Calculated properties

Crystal; Space group; System; Theory; Remark; Result; lab value
TlB3O5; C2/c; -; DFT-r2SCAN; -; V/N 11 A^3/atom; TlB3O5 (P212121): volume 12.18 Å³/atom (diffraction)
Au1 Ir2 Y5; I4/mcm; -; DFT-r2SCAN; -; "width of the photon-energy range with hyperbolic dispersion 0.00 eV; average imaginary part of the interband relative permittivity (800–2500 nm) 42"; -
Ba2CaF6; Immm; K on Ba's site; r2SCAN with HSE06 band edges; further charges may be stable; "charge-state transition level (0/1-) referenced to the VBM 1.54 eV; charge-state transition level (0/1-) under the CBM 7.11 eV"; -
Ba2MnWO6; C2/m; on the lattice of Sr2MnWO6; DFT-r2SCAN; -; "G_VRH 87.23 GPa; polycrystalline Young's modulus (Hill) 227.0 GPa; maximum site-projected spin moment 4.257 μ_B; Poisson's ratio (Hill) 0.301; aggregate compressional wave velocity VP 6.245 km s⁻¹; isotropic aggregate VS 3.330 km s⁻¹"; unstrained Ba2MnWO6 (cubic double perovskite, Fm-3m): ordered moment 4.5 μB (for Mn, 2 K, neutron powder diffraction)
Nb2Rh4Zn3; C2/m; neutral Zn vacancy, site 4i at 0.34 0 0.44, Zn-rich; DFT-r2SCAN; -; "unrelaxed defect formation energy 2.08 eV; ΔM_net 0.0 μ_B"; -
Ti1 W5; Cmmm; -; DFT-r2SCAN; -; "bare Drude plasma energy 6.28 eV; lowest principal unscreened plasma frequency 6.08 eV; first (lowest) plasmon energy 15.76 eV; −Re(ε)/Im(ε) at a wavelength of 633 nm 0.05; αs (opaque sample) 37 %; luminous transmittance T_lum for a 10 nm thin film 20 %"; -
Co1 Dy2 O14 S2 Te2; P1̄; (001) surface, Dy-terminated, with O beneath; r2SCAN+U; -; outward shift δz of outer Dy atoms with respect to mid-slab -0.50 Å; -
Ba2 O6 Pa1 Rb3; C2/m; -; DFT-r2SCAN; -; computed band gap 3.6 eV; -
geikielite (MgTiO₃); -; interstitial O; r2SCAN with HSE06 band edges; further charges may be stable; "E_ZPL (hole capture, initial charge -2) 3.29 eV; Franck–Condon shift for hole capture at charge -2 1.28 eV; mean phonon energy ħω for hole capture at q = -2 58 meV; Huang–Rhys factor (lower bound) for hole capture in the -2 charge state 22.3; crossing-point barrier for nonradiative multiphonon hole capture by the center in charge state -2 0.78 eV; luminescence band maximum for radiative capture of a hole by the defect with charge -2 2.00 eV"; -
Sb1 Ta2 Ti1; P4₂/mmc; -; DFT-r2SCAN; -; "titanium electric field gradient (Vzz) 0.34 ×10²¹ V/m²; EFG asymmetry parameter η at the Ti site 0.51; unsigned quadrupole coupling constant (QCC) of Ti 2.01 MHz; highest NQR transition frequency for Ti 0.419 MHz; tantalum electric field gradient (Vzz) -8.37 ×10²¹ V/m²; EFG asymmetry parameter η at the Ta site 0.70"; -
Al1 B1 N2; P3m1; -; DFT-r2SCAN; -; "hole eff. mass (directional harmonic avg.) 0.788 m_0; G_VRH 146.7 GPa; polycrystalline Young's modulus (Hill) 370.7 GPa; elastic stiffness constant C11 444.6 GPa; elastic stiffness constant C12 176.6 GPa"; -
Y3WO7; Cmcm; -; r2SCAN+U; the magnetic order is undecided; net magnetization 0.1 μB/atom; -
Al1 Mo1 Ni2; P4/mmm; -; DFT-HSE06; -; "DOS within ~0.2 eV of EF 0.598 states/eV per atom; mean Fermi speed 4.519 10⁵ m/s; G_VRH 99.32 GPa; polycrystalline Young's modulus (Hill) 258.5 GPa; elastic stiffness constant C11 348.2 GPa; elastic stiffness constant C12 140.2 GPa"; -
Pd3 Pt1; Pmm2; -; DFT-r2SCAN; -; Pt atomic magnetic moment μ(Pt) 0.44 μ_B; -
Mg1 Pt4 Zn3; I4/mmm; -; DFT-r2SCAN; -; bulk modulus B0 180 GPa; -
Ba1 N8 Sr1 V4; P3̄1m; -; DFT-r2SCAN; -; "electron polaron coupling constant α 3.62; αh 1.85; hole polaron binding energy 124 meV; mean energy of the longitudinal polar phonons 67 meV"; -
Tl3Y2PuTe6; C2/m; -; r2SCAN+rVV10 shifted to the HSE06 gap; -; "refractive index extrapolated to infinite wavelength 2.92; high-frequency dielectric constant 8.52; index of refraction n for 589 nm light 3.21; Δn (long-wavelength limit) 0.025; double refraction for 589 nm light 0.072; photon energy hν at the 1 per micron onset of direct absorption 1.48 eV"; -
Ba2 F1 O3 Ti1; P4/nmm; -; r2SCAN+U; -; maximum spin moment within an atomic sphere 0.65 μ_B; -
Ir1 K2 O4 Rb2; C2/m; -; DFT-r2SCAN; -; "E above hull 7 meV per atom; cohesive energy 3.77 eV atom⁻¹; ρ_calc 4.59 g/cm^3; formation energy with SOC -1.367 eV atom⁻¹"; -
Cu2SiTe2Se; Cmc21; -; DFT-r2SCAN; -; "ferroelectric switching barrier (upper bound) 197 meV per atom; polar well depth ΔE per atom (upper bound) 197 meV per atom; ideal polarisation reversal field (upper limit) 35.1 MV/cm; energy of the nonpolar reference structure relative to the polar phase 197 meV per atom"; -
H6 Pd1 Rh1 Sr2; I4/mmm; -; DFT-r2SCAN; -; "Rh 4d orbital occupancy per atom 8.5; occupied Rh 4d band center relative to the Fermi level -3.35 eV; Pd 4d orbital occupancy per atom 9.5; occupied Pd 4d band center relative to the Fermi level -3.12 eV; H 1s orbital occupancy per atom 1.3; occupied H 1s band center relative to the Fermi level -5.81 eV"; -
In1 Pt1 Zn1; P6̄2m; -; DFT-r2SCAN; -; "unsigned quadrupole coupling constant (QCC) of In 23.0 MHz; highest NQR transition frequency for In 3.58 MHz"; -
Ga2 Sb2 Zr5; Cmce; -; DFT-r2SCAN; -; "absorptive part of the interband relative permittivity at 0.5 eV 42; absorptive part of the interband relative permittivity at 0.75 eV 30; absorptive part of the interband relative permittivity at 1 eV 25; absorptive part of the interband relative permittivity at 1.25 eV 25; absorptive part of the interband relative permittivity at 1.5 eV 21; absorptive part of the interband relative permittivity at 2 eV 15"; -
Ti2VB6; P6/mmm; -; DFT-PBEsol; -; "elastic stiffness constant C33 469.4 GPa; elastic stiffness constant C44 267.6 GPa; Poisson's ratio (Hill) 0.138; aggregate compressional wave velocity VP 11.42 km s⁻¹; isotropic aggregate VS 7.401 km s⁻¹; Debye characteristic temperature from elastic data 1202 K"; -